{"formula": "K2CoO3", "sg": "C2/m", "xc": "r2SCAN+U", "max. atomic moment [Bohr magnetons]": 2.83, "μ_0M_s [T]": 0.00, "energetic preference for ferromagnetism over the lowest-lying alternative ordering [meV per magnetic atom]": -92}
{"formula": "monoclinic Cr₅F₁₂", "sg": "No. 12", "xc": "r2SCAN+U", "max. atomic moment [Bohr magnetons]": 3.04, "μ_0M_s [T]": 0.47, "energetic preference for ferromagnetism over the lowest-lying alternative ordering [meV per magnetic atom]": -43}
{"formula": "hexagonal Ni₂Mn₃O₈", "sg": "No. 186", "xc": "r2SCAN+U", "remark": "the magnetic order is undecided", "max. atomic moment [Bohr magnetons]": 2.58, "μ_0M_s [T]": 0.00, "energetic preference for ferromagnetism over the lowest-lying alternative ordering [meV per magnetic atom]": -31}
{"formula": "FeBe4Zn", "sg": "F-43m", "xc": "DFT-r2SCAN", "max. atomic moment [Bohr magnetons]": 2.41, "μ_0M_s [T]": 0.00, "unsigned degree of spin polarisation at E_F [%]": 0.0, "energetic preference for ferromagnetism over the lowest-lying alternative ordering [meV per magnetic atom]": -63.5}
{"formula": "rhombohedral LaPdO₃", "sg": "No. 167", "xc": "DFT-r2SCAN", "remark": "the magnetic order is undecided", "max. atomic moment [Bohr magnetons]": 0.17, "μ_0M_s [T]": 0.05, "unsigned degree of spin polarisation at E_F [%]": 16, "energetic preference for ferromagnetism over the lowest-lying alternative ordering [meV per magnetic atom]": 4}
{"formula": "tetragonal MgV₂O₄", "sg": "No. 88", "xc": "r2SCAN+U", "max. atomic moment [Bohr magnetons]": 1.50, "μ_0M_s [T]": 0.00, "energetic preference for ferromagnetism over the lowest-lying alternative ordering [meV per magnetic atom]": -24, "measured": "MgV2O4 (tetragonally distorted spinel, I-4m2): ordered moment = 0.47 μB (for V, neutron diffraction)"}
{"formula": "monoclinic Mn₃Ge₂O₈", "sg": "No. 5", "xc": "r2SCAN+U", "max. atomic moment [Bohr magnetons]": 4.16, "μ_0M_s [T]": 0.00, "energetic preference for ferromagnetism over the lowest-lying alternative ordering [meV per magnetic atom]": -7}
{"formula": "BaNiC", "sg": "Pnma", "xc": "DFT-r2SCAN", "max. atomic moment [Bohr magnetons]": 0.54, "μ_0M_s [T]": 0.00, "unsigned degree of spin polarisation at E_F [%]": 0.0, "energetic preference for ferromagnetism over the lowest-lying alternative ordering [meV per magnetic atom]": -21}
{"formula": "monoclinic Zr₃F₁₁", "sg": "No. 5", "xc": "DFT-r2SCAN", "max. atomic moment [Bohr magnetons]": 0.14, "μ_0M_s [T]": 0.00, "energetic preference for ferromagnetism over the lowest-lying alternative ordering [meV per magnetic atom]": -3.2}
{"formula": "UCu2Ge2", "sg": "I4/mmm", "xc": "DFT-PBE", "max. atomic moment [Bohr magnetons]": 2.26, "μ_0M_s [T]": 0.36, "unsigned degree of spin polarisation at E_F [%]": 82, "energetic preference for ferromagnetism over the lowest-lying alternative ordering [meV per magnetic atom]": 2, "measured": "ordered moment = 1.6 μB (ThCr2Si2 type, for U), saturation moment per atom = 0.176 μB"}
{"formula": "monoclinic Ca₂CoFeO₆", "sg": "No. 14", "xc": "r2SCAN+U", "remark": "the magnetic order is undecided", "max. atomic moment [Bohr magnetons]": 3.09, "μ_0M_s [T]": 0.77, "unsigned degree of spin polarisation at E_F [%]": 100, "energetic preference for ferromagnetism over the lowest-lying alternative ordering [meV per magnetic atom]": 2.5}
{"formula": "monoclinic Hf₃Ta₂V₂O₁₃", "sg": "No. 12", "xc": "DFT-PBE", "max. atomic moment [Bohr magnetons]": 1.73, "μ_0M_s [T]": 0.00, "unsigned degree of spin polarisation at E_F [%]": 0.0, "energetic preference for ferromagnetism over the lowest-lying alternative ordering [meV per magnetic atom]": -122}
{"formula": "tetragonal Gd₂MgGe₂", "sg": "No. 127", "xc": "DFT-r2SCAN", "max. atomic moment [Bohr magnetons]": 7.15, "μ_0M_s [T]": 0.00, "unsigned degree of spin polarisation at E_F [%]": 0.0, "energetic preference for ferromagnetism over the lowest-lying alternative ordering [meV per magnetic atom]": -25}
{"formula": "orthorhombic V₂TeSeI₂", "sg": "No. 44", "xc": "r2SCAN+rVV10", "max. atomic moment [Bohr magnetons]": 1.99, "μ_0M_s [T]": 0.29, "energetic preference for ferromagnetism over the lowest-lying alternative ordering [meV per magnetic atom]": 13}
{"formula": "trigonal MnC₃Se", "sg": "No. 164", "xc": "r2SCAN+rVV10", "max. atomic moment [Bohr magnetons]": 4.20, "μ_0M_s [T]": 0.00, "unsigned degree of spin polarisation at E_F [%]": 0.0, "energetic preference for ferromagnetism over the lowest-lying alternative ordering [meV per magnetic atom]": -246}
{"formula": "orthorhombic CuNiF₄", "sg": "No. 65", "xc": "r2SCAN+U", "max. atomic moment [Bohr magnetons]": 1.73, "μ_0M_s [T]": 0.00, "energetic preference for ferromagnetism over the lowest-lying alternative ordering [meV per magnetic atom]": -20}
{"formula": "Sr4Ca5", "sg": "P-3m1", "xc": "r2SCAN+rVV10", "max. atomic moment [Bohr magnetons]": 0.08, "μ_0M_s [T]": 0.03, "unsigned degree of spin polarisation at E_F [%]": 23}
{"formula": "cubic Ca₂ReMnH₆", "sg": "No. 225", "xc": "DFT-r2SCAN", "max. atomic moment [Bohr magnetons]": 2.99, "μ_0M_s [T]": 0.00, "energetic preference for ferromagnetism over the lowest-lying alternative ordering [meV per magnetic atom]": -99}
{"formula": "cubic UHfTc₂", "sg": "No. 225", "xc": "DFT-PBE", "max. atomic moment [Bohr magnetons]": 1.22, "μ_0M_s [T]": 0.21, "unsigned degree of spin polarisation at E_F [%]": 71, "energetic preference for ferromagnetism over the lowest-lying alternative ordering [meV per magnetic atom]": 4}
{"formula": "monoclinic GdTaB₃", "sg": "No. 11", "xc": "DFT-PBE", "max. atomic moment [Bohr magnetons]": 6.93, "μ_0M_s [T]": 0.00, "unsigned degree of spin polarisation at E_F [%]": 0.0, "energetic preference for ferromagnetism over the lowest-lying alternative ordering [meV per magnetic atom]": -6}
{"formula": "HgCrF8", "sg": "Cmmm", "xc": "r2SCAN+rVV10", "remark": "the magnetic order is undecided", "max. atomic moment [Bohr magnetons]": 0.48, "μ_0M_s [T]": 0.00, "energetic preference for ferromagnetism over the lowest-lying alternative ordering [meV per magnetic atom]": 0.0}
{"formula": "La5Sn3", "sg": "I4/mcm", "xc": "DFT-r2SCAN", "remark": "the magnetic order is undecided", "max. atomic moment [Bohr magnetons]": 0.37, "μ_0M_s [T]": 0.14, "unsigned degree of spin polarisation at E_F [%]": 47, "energetic preference for ferromagnetism over the lowest-lying alternative ordering [meV per magnetic atom]": 9}
{"formula": "cubic Rb₂KCrF₆", "xc": "DFT-r2SCAN", "max. atomic moment [Bohr magnetons]": 2.39, "μ_0M_s [T]": 0.20, "energetic preference for ferromagnetism over the lowest-lying alternative ordering [meV per magnetic atom]": 0.0}
{"formula": "orthorhombic VPdAs", "sg": "No. 62", "xc": "DFT-r2SCAN", "max. atomic moment [Bohr magnetons]": 2.10, "μ_0M_s [T]": 0.00, "unsigned degree of spin polarisation at E_F [%]": 0.0, "energetic preference for ferromagnetism over the lowest-lying alternative ordering [meV per magnetic atom]": -34}